Calculations on RbZnSb [P6$_3$/mmc, no. 194] with DFT (PBEsol) yield a C$_{13}$ of 7.70 GPa, a C$_{33}$ of 34.10 GPa, a C$_{44}$ of 11.89 GPa, a VRH Poisson's ratio of 0.221, a longitudinal wave velocity of the polycrystalline aggregate of 3.382 km s⁻¹ and a polycrystalline transverse sound velocity of 2.025 km s⁻¹.
With r2SCAN meta-GGA, we obtain for Zr on BP(110) a γ$_{int}$ of -1.54 J m-2.
With r2SCAN meta-GGA, we obtain for Pt2SbTe3 [C2/m] a density ρ of 9.79 g cm⁻³, a formation energy with respect to competing phases of 24 meV/atom, a cohesive energy (E$_{coh}$) of 3.88 eV/atom and a density of states at the Fermi level of 0.28 per eV per atom.
With HSE06 hybrid DFT, we obtain for HfPdAgAl [P42/mmc] an average DOS within approximately ±0.4 eV of the Fermi level of 0.312 states/eV per atom.
Calculations on amorphous Ge28Te37Se35 with r2SCAN meta-GGA (remark: a learned potential made the glass) yield a static dielectric constant ε$_0$ of 13.675.
Calculations on Zn$_2$HfO$_4$ [C2/m, no. 12] with r²SCAN shifted to the HSE06 gap yield a direct optical absorption onset E$_{onset}$ at 1 μm⁻¹ of 4.62 eV, a calculated optical absorption onset relative to E$_g$ of 0.07 eV, a direct optical absorption onset E$_{onset}$ at 10 μm⁻¹ of 5.72 eV, an α$_{dir}$(589 nm) of 0.00 per μm and a maximum theoretical PV efficiency for a 0.5-micrometer-thick absorber (direct absorption only) of 0.0 %.
Calculations on LiMg$_4$Cd$_2$Ga [I4/mcm, no. 140] with r2SCAN meta-GGA yield a formation energy with respect to competing phases of 41 meV/atom and a density of states at the Fermi level of 0.34 per eV per atom.
Calculations on Cu$_2$MnSnTe$_3$S [Cm, no. 8] (at 300 K) with r²SCAN+rVV10 yield a phononic part of the thermal conductivity for heat flow along the crystallographic a axis of 5.4 W/m-K, a κ$_L$,b of 4.8 W/m-K and a κ$_{ph}$ ∥ c of 4.8 W/m-K.
With r2SCAN meta-GGA, we obtain for a-CoZrFe (atomic ratio Co:Zr:Fe = 76:13:11) (remark: a learned potential made the glass) a density ρ of 8.365 g cm⁻³ and a formation energy E$_f$ of -0.002 eV/atom.
With r²SCAN and r²SCAN+rVV10, we obtain for Ba3Sb2P [P-62m] a max. EO coefficient r$_{ij}$ of 1.75 pm/V, a maximum n³r of 30.4 pm/V and a maximum electro-optic figure of merit n³r/ε (ε along the field) of 2.90 pm/V.
Calculations on electrons in SmOF [R-3m] with HSE06 hybrid DFT yield a S at carrier concentration 1e+18 cm⁻³ and T = 600 K of -709 μV/K, a S at carrier concentration 1e+19 cm⁻³ and T = 600 K of -511 μV/K, a S at carrier concentration 1e+20 cm⁻³ and T = 600 K of -312 μV/K and a S at carrier concentration 1e+21 cm⁻³ and T = 600 K of -118 μV/K.
Calculations on C$_{12}$H$_{20}$O$_5$ [C2, no. 5] with r2SCAN meta-GGA yield a r2SCAN-calculated gap in the absence of spin-orbit effects of 4.83 eV.
With MS-PBEl, we obtain for AlCrRh$_4$Ga$_2$ [P4/mmm, no. 123] a magnetic moment of 0.00 Bohr magnetons per atom.
Calculations on Y$_6$Ga$_2$S$_3$ [C2/m, no. 12] with r2SCAN meta-GGA yield a colour parameter L* of 70, an a* coordinate in CIELAB color space of 1, a CIE b* of 6 and a C*$_{ab}$ of 7.
With r²SCAN+rVV10, we obtain for the bcc tungsten(100)/Zn$_3$Mo$_2$O$_9$(10$\bar{2}$) interface a closest atomic contact across the interface of 1.91 angstrom and an interface dipole potential of -0.20 eV.
Calculations on TiNbMo$_2$ [Fm$\bar{3}$m, no. 225] with r2SCAN meta-GGA yield an unscreened Drude plasma energy of 7.75 eV, an energy of the lowest-lying plasmon of 11.00 eV, a −Re(ε)/Im(ε) at a wavelength of 633 nm of 0.12, a solar absorptance α$_s$ (opaque) of 32 %, a daylight transmission at 10 nm thickness of 21 % and an average imaginary part of the interband relative permittivity (800–2500 nm) of 38.
Calculations on a (110)-oriented film of Cs$_2$CrF$_6$ (about 13 Å thick, with H for the outermost F) with DFT (PBEsol) yield a z$_{max}$ − z$_{min}$ of the atomic positions of 12.02 angstrom and a separation between a replacement atom and the closest atom in the rest of the thin film of 1.612 angstrom.
Calculations on Fe$_5$Pt$_4$Ni$_4$ [I4/m, no. 87] with r2SCAN meta-GGA yield a magnetic moment of 1.49 Bohr magnetons per atom.
Calculations on C$_8$H$_4$N$_4$O$_2$Pb [C222$_1$, no. 20] with HSE06 hybrid DFT yield a calculated energy gap of 4.57 eV.
With r2SCAN meta-GGA, we obtain for Y$_2$Ag$_3$AuAl$_4$ [P$\bar{4}$m2, no. 115] an absorptive part of the interband relative permittivity at 3 eV of 11 and an absorptive part of the interband relative permittivity at 5 eV of 6.4.
With MS0, we obtain for Mg$_6$GaSn [P4/mmm, no. 123] an average DOS within approximately ±0.4 eV of the Fermi level of 0.368 states/eV per atom.
Calculations on Mg2Pt5CuB2 [P4/mbm] with r2SCAN meta-GGA yield a minimum platinum–boron bond distance d$_{min}$ of 2.22 angstrom, a minimum magnesium–boron bond distance d$_{min}$ of 2.53 angstrom and a minimum platinum–copper bond distance d$_{min}$ of 2.60 angstrom.
Calculations on Li$_4$Sr$_4$Ga$_3$AlN$_8$ [P1, no. 1] with an estimate of Ce³⁺'s light (r²SCAN+U ΔSCF and a learned potential's force constants, scaled to measurement) yield an estimated Ce³⁺ 5d→4f emission energy of 1.84 eV.
Calculations on Sc$_3$S$_2$ [R$\bar{3}$m, no. 166] with r2SCAN meta-GGA yield a root-mean-square displacement of scandium along the c axis at 298 K of 0.083 angstrom, a square root of the mean-square displacement (MSD) of Sc along an axis normal to c at 298 K of 0.087 angstrom, a root-mean-square displacement of sulfur along the c axis at 298 K of 0.080 angstrom and a square root of the mean-square displacement (MSD) of S along an axis normal to c at 298 K of 0.076 angstrom.
Calculations on TaNbNi [Ima2, no. 46] with RPA@r²SCAN yield an energy of mixing ΔE$_{mix}$ (reference states: Ta$_2$Ni and Nb$_2$Ni, both in space group I4/mcm) of 9.042 meV/atom.
With r2SCAN meta-GGA, we obtain for Ti$_4$Cr$_2$In$_3$C$_3$ [C2/c, no. 15] a number of 5p electrons per indium atom in filled states of 2.3, a band center ε_5p − E$_F$ of occupied In states of -3.26 eV, a number of 2p electrons per carbon atom in filled states of 3.4 and a band center ε_2p − E$_F$ of occupied C states of -3.88 eV.
Calculations on In$_2$HfSe$_3$ [P2$_1$/m, no. 11] with SOGGA11-X yield a calculated lowest direct band-gap energy E$_{dir}$ of 1.987 eV.
Calculations on glassy GeSe (atomic ratio Ge:Se = 5:95) with r²SCAN with HSE06's shift (remark: a learned potential made the glass; this method failed a lab check: Tauc gap, between like materials) yield a calculated optical band gap (Tauc) of 1.507 eV.
Calculations on Sr$_6$(O$_2$)$_7$ [C2/m, no. 12] with r2SCAN meta-GGA yield a formation enthalpy of -1.79 eV/atom.
With MVS, we obtain for rhombohedral Bi$_2$Se$_3$ [R$\bar{3}$m, no. 166] a calculated lowest direct band-gap energy E$_{dir}$ of 1.027 eV. As measured, it has a band gap of 0.28 eV (tetradymite type).
With HSE06 hybrid DFT, we obtain for Mg$_2$GeSe$_4$ [I$\bar{4}$2m, no. 121] a calculated min. direct gap of 3.19 eV and a calculated electronic band gap E$_g$ with SOC included of 2.58 eV. Measurements on Mg2GeSe4 (orthorhombic, Pnma) find a band gap of 2.02 eV (single crystal).
With r2SCAN meta-GGA, we obtain for Ti$_2$WRe$_5$ (11$\bar{2}$0) [R$\bar{3}$m, no. 166] a surface energy σ of 3.23 J m-2.